| Formula | Space group | lab value | Functional | Result |
|---|---|---|---|---|
| Ca2MgIn3 | Fmmm | - | r²SCAN | volume-normalised absorption cross-section of a small spherical particle in water over 400–700 nm 20 μm²/μm³; volume-normalised absorption cross-section of a small spherical particle in water over 700–1350 nm 4.2 μm²/μm³ |
| Sn3GeS4 | Pm | - | r²SCAN | Kurtz–Perry effective second-harmonic generation coefficient d$_{KP}$ 47.4 pm/V; maximum second-order NLO coefficient d for co-polarized fundamental and SH waves 81.3 pm/V; Miller's rule coefficient Δ 0.034 pm/V |
| orthorhombic MgZnO$_2$ | Pna2$_1$ | MgZnO2 (alloy, P63mc): band gap 4.5 eV (film) | LDA | calculated smallest direct gap 1.988 eV |
| orthorhombic Mn$_2$(PO$_4$)Cl | Pna2$_1$ | - | r²SCAN+U | highest lattice vibrational frequency 1101 cm-1; highest LO phonon frequency at Γ 1098 cm-1; phonon band center 393 cm-1; Debye temperature θ$_D$ from the average phonon frequency 753 K; largest phonon band gap 313 cm-1; phonon zero-point energy E$_{ZP}$ 73.0 meV per atom |